[hybrid DFT (HSE06)] Cd4Hg2S2SeTe3 (Cm): theoretical electronic band gap = 0.43 eV
[r2SCAN+rVV10] RuTe2Y6 (P-62m): theoretical electronic band gap = 0.00 eV
[r2SCAN+U] Sr4NiO5 (R-3m): theoretical electronic band gap = 3.16 eV
[DFT (r2SCAN)] HfN2Y (R-3m): theoretical electronic band gap = 0.00 eV
[DFT (r2SCAN)] AgIn12La3 (P4/mmm): theoretical electronic band gap = 0.00 eV
[DFT (r2SCAN)] Ag4Hg2Sn2SOTe6 (Cm): theoretical electronic band gap = 0.22 eV
[hybrid DFT (HSE06)] Br5NaTl4 (Immm): theoretical electronic band gap = 2.74 eV
[DFT (PBEsol)] GaO3Y (Pcca): theoretical electronic band gap = 3.50 eV
[r2SCAN+rVV10] F7GeTa (P2_1/m): theoretical electronic band gap = 4.87 eV
[DFT (PBEsol)] VPd2 (Immm), +1% biaxial strain in the (010) plane: theoretical electronic band gap = 0.00 eV
[LDA+U] ScMn2Si2 (I4/mmm), on the lattice of DyMn2Si2: theoretical electronic band gap = 0.00 eV
[vdW-DF-cx] O4VY (I4_1/amd): theoretical electronic band gap = 2.88 eV; vs expt.: band gap = 3.8 eV (zircon, single crystal, optical absorption and reflectance)